Electron affinity
- Pd: 0.56 eV
- F: 3.40 eV